Calculated properties

## Y4Pd15Bi (P4/mmm)
r2SCAN results
E_f: -0.76 eV/atom

## Y4Sn3 (I-43d)
r2SCAN results
E_f: -0.89 eV/atom

## CuGePSe (R3m)
r2SCAN results
E_f: -0.20 eV/atom

## Ti3AsN2 (P6_3/mmc)
r2SCAN results
E_f: -1.55 eV/atom

## NaBaP3O9 (P-1)
r2SCAN+rVV10 results
E_f: -2.65 eV/atom

## Ca2CuO2F2 (I4/mmm)
r2SCAN results
E_f: -2.96 eV/atom

## PbHgS2 (Amm2)
r2SCAN+rVV10+SOC results
E_f: -0.29 eV/atom

## BaAg2Ga5 (Immm)
r2SCAN results
E_f: -0.22 eV/atom

## YGa (Cmcm)
r2SCAN results
E_f: -0.76 eV/atom
measured: formation enthalpy -140 kJ/mol, or -0.74 eV/atom (powder, high-temperature direct synthesis calorimetry)

## Cr2S3 (P-3)
r2SCAN results
E_f: -1.04 eV/atom
measured: Cr2S3 (phase not stated): formation enthalpy -0.8961 eV/atom (298.15 K)

## Ba2DyPaS6 (P2_1/c)
r2SCAN+rVV10 results
E_f: -2.32 eV/atom

## Na2HgPb (Cmcm)
r2SCAN results
E_f: -0.24 eV/atom

## ZrTa2C2 (Immm)
PBEsol results
E_f: -0.75 eV/atom

## pyrite-type ZnS2
revPBE+D3 results
E_f: -0.49 eV/atom

## Li3Co2H9 (P6_3/mmc)
r2SCAN results
E_f: -0.22 eV/atom

## LaZrSb3 (Pbcm)
r2SCAN+rVV10 results
E_f: -0.94 eV/atom

## CaAg2In (Fm-3m)
r2SCAN results
E_f: -0.32 eV/atom

## CoPt2 (C2/m)
r2SCAN results
E_f: -0.09 eV/atom

## Cr2Fe5Ni (I4/mmm)
PBEsol results
remark: doubtful
E_f: 0.00 eV/atom

## HgCdTe2 (Pbam)
HSE06+D3 results
E_f: -0.30 eV/atom

## MgNb6O16 (Cm)
PBEsol results
E_f: -2.70 eV/atom

## La2Ni4InSi3 (P-4m2)
LDA results
remark: doubtful: it includes the strain energy of another functional's geometry
E_f: -0.68 eV/atom

## orthorhombic antiperovskite Sr3SiO
r2SCAN+rVV10 results
E_f: -1.53 eV/atom

## YScZnIn (P-43m)
HSE06 results
remark: doubtful: it includes the strain energy of another functional's geometry
E_f: -0.48 eV/atom

## Zr2VRh3 (Immm)
RPA@r2SCAN results
E_f: -0.65 eV/atom

## Ni3AlSn (P6_3/mmc)
r2SCAN results
E_f: -0.22 eV/atom

## Gd2AsI2 (P-3m1)
r2SCAN+rVV10 results
E_f: -1.69 eV/atom

## Ce2Ir2Pb (P4/mbm)
r2SCAN results
E_f: -0.76 eV/atom

## Co2Ni3 (I4/mmm)
r2SCAN results
E_f: -0.01 eV/atom

## YHfB4 (Immm)
HSE06 results
remark: doubtful: it includes the strain energy of another functional's geometry
E_f: -0.83 eV/atom

## TaRe3S5Te3 (P3m1)
HSE06+D3(BJ) results
remark: doubtful: it includes the strain energy of another functional's geometry
E_f: -0.39 eV/atom

## K3CdO (Cm)
r2SCAN+rVV10 results
E_f: -0.66 eV/atom